Calculated properties

| Formula | Space group | System | expt. | Theory | Remark | Result |
|---|---|---|---|---|---|---|
| RbAg2TaTe4 | Ama2 | - | - | r²SCAN+rVV10 | - | average Bader volume of Rb 32.2 Å³; average Bader volume of Ag 23.5 Å³; average Bader volume of Ta 17.6 Å³; average Bader volume of Te 44.9 Å³ |
| La3Re2O10 | No. 12 | - | - | r2SCAN | - | band gap pressure coefficient 0.5 meV/GPa; calculated band-gap deformation potential dE_g/d ln V -0.06 eV; calculated V(∂Eg^dir/∂V) 0.36 eV; volume dependence of the magnetic moment, ∂ln m/∂ln V 0.22; modulus of hydrostatic compression 128 GPa |
| MgIr2Zn3Si2 | No. 156 | - | - | r2SCAN | - | density of states at the Fermi level with spin-orbit coupling 0.17 per eV per atom; SOC-corrected cohesive energy 4.03 eV per atom |
| iseite (Mn2Mo3O8) | - | - | volume = 11.50 Å³/atom (diffraction) | MS2 | - | volume per atom 11.3 Å^3/atom |
| LaSc2 | No. 166 | - | - | r2SCAN | - | volume per atom 28.2 Å^3/atom |
| BaSrZr2O6 | No. 121 | - | - | AFQMC on cohesion (with the RPA's size correction) | - | atomisation energy per atom calculated with AFQMC 6.88 eV per atom; ratio of the correlation contribution to the total cohesive energy 33 % |
| Rh5Ni | No. 164 | - | - | PBEsol | - | calculated electronic band gap 0.00 eV |
| C13H13NOS | P21 | - | - | r²SCAN+rVV10 | - | volume per atom 9.8 Å^3/atom |
| PtSi (platinum silicide) | No. 194 | - | - | LAK | - | density of electronic states g(E) within roughly 0.2 eV on either side of the Fermi level 0.324 states/eV per atom; average Fermi velocity 9.503 10⁵ m/s |
| Li4Mo3O8 | No. 5 | - | - | HSE06, on the structure from r²SCAN+U, of the electrons alone, at long wavelengths | - | optical birefringence 0.765; refractive index n 2.242 |
| hexagonal CdSe(10-10) on an orthorhombic SrV2O6(100) substrate | - | - | - | r²SCAN+rVV10 with HSE06 band edges | - | valence band offset ΔEv (positive if lower in SrV2O6) 3.37 eV; conduction band offset ΔEc (positive if lower in SrV2O6) 0.62 eV |
| Sm2ZrS5 | No. 62 | - | - | r2SCAN | - | average on-site IFC (Sm) 123 N/m; average on-site IFC (Zr) 187 N/m; average on-site IFC (S) 121 N/m |
| Pt6Ga8Si | No. 148 | - | - | r2SCAN | - | ΔEf -0.61 eV per atom |
| V5W5Si6 | Cm | - | - | r2SCAN | - | B0 245 GPa |
| Ti(IO3)4 (titanium(IV) iodate) | No. 2 | - | - | HSE06 | - | calculated minimum direct energy gap 3.86 eV; calculated Eg (with SOC) 3.75 eV; calculated direct band gap with SOC 3.83 eV |
| Na2Se2O7 | No. 2 | (010)-oriented surface | - | r2SCAN | - | surface formation energy 0.17 J m⁻² |
| NbMo3B4 | No. 38 | - | - | r2SCAN | metallic, and in good metals electrons carry most of the heat | B/G ratio 1.52; vl 8.35 km s⁻¹; transverse acoustic velocity 4.94 km s⁻¹; average elastic wave velocity vm 5.48 km s⁻¹; θD 743 K; minimum lattice thermal conductivity 2.1 W/m-K |
| Ti10FeSb5 | No. 97 | - | - | r2SCAN | - | EFG tensor eigenvalue Vzz for Fe 1.74 ×10²¹ V/m²; EFG asymmetry parameter η at the Fe site 0.14 |
| YOF (yttrium oxyfluoride) | No. 61 | - | YOF (R-3m): band gap = 7.2 eV (powder) | r2SCAN | - | calculated electronic band gap 5.48 eV |
| PrRh6Ge4 | No. 187 | - | - | r2SCAN | - | B0 192 GPa |
| half-Heusler LiAlSi | - | - | - | r2SCAN | - | E_above_hull 0.0 meV per atom; cohesive energy Ec 3.53 eV per atom; density 1.99 g cm⁻³ |
| Cs4SSe | No. 166 | neutral V_Cs defect (10-fold site), periodic cell with 24 atoms | - | LDA | - | total magnetization of the cell 0.928 Bohr magnetons; highest spin moment of any atom 0.059 Bohr magnetons |
| TiNiPd2 | No. 123 | P = 6 GPa | - | r2SCAN | - | volume per atom 13.3 Å^3/atom |
| Mn2Co3Si | No. 194 | - | - | PBEsol | - | volume per atom 11.0 Å^3/atom |
| AuTaO3 | No. 12 | - | - | r2SCAN | - | magnetic moment 0.00 μ_B/atom |
| IrZn13 | No. 12 | - | - | r2SCAN | - | NN Zn–Zn separation 2.48 angstrom; first-neighbor distance r(Ir–Zn) 2.54 angstrom |
| Rb5SbO4Br2 | No. 38 | - | - | r²SCAN+rVV10 | - | first-neighbor distance r(Sb–O) 1.89 angstrom; first-neighbor distance r(Rb–O) 2.80 angstrom; first-neighbor distance r(Rb–Br) 3.25 angstrom |
| Sr3Ge2B6O16 | No. 2 | - | - | r2SCAN | - | density 4.10 g cm⁻³; decomposition energy ΔEd (compound minus competing phases) -8 meV per atom; cohesive energy Ec 6.24 eV per atom |
| Ga2GeTe | I-42d | - | - | r²SCAN+rVV10 shifted to the HSE06 gap | - | calculated absorption threshold measured from the band-gap energy 0.10 eV; lowest photon energy with direct absorption coefficient α_dir ≥ 10 μm⁻¹ 2.13 eV; direct absorption coefficient at 589 nm 9.2 per μm; η_max of an ideal 0.5 μm thick solar cell (direct transitions only) 29.6 % |
| In7AlP8 | Amm2 | - | - | HSE12 | - | calculated electronic band gap 1.95 eV |
| Ti3MoRh2 | P4/mmm | - | - | r2SCAN | - | absorption cross section per unit volume of a small sphere in water from 400 to 700 nm 11 μm²/μm³; absorption cross section per unit volume of a small sphere in water from 700 to 1350 nm 3.5 μm²/μm³ |
| Na4BaHg3F12 | No. 204 | - | - | r2SCAN | - | first-neighbor distance r(Hg–F) 2.21 angstrom; first-neighbor distance r(Na–F) 2.22 angstrom; first-neighbor distance r(Ba–F) 2.87 angstrom |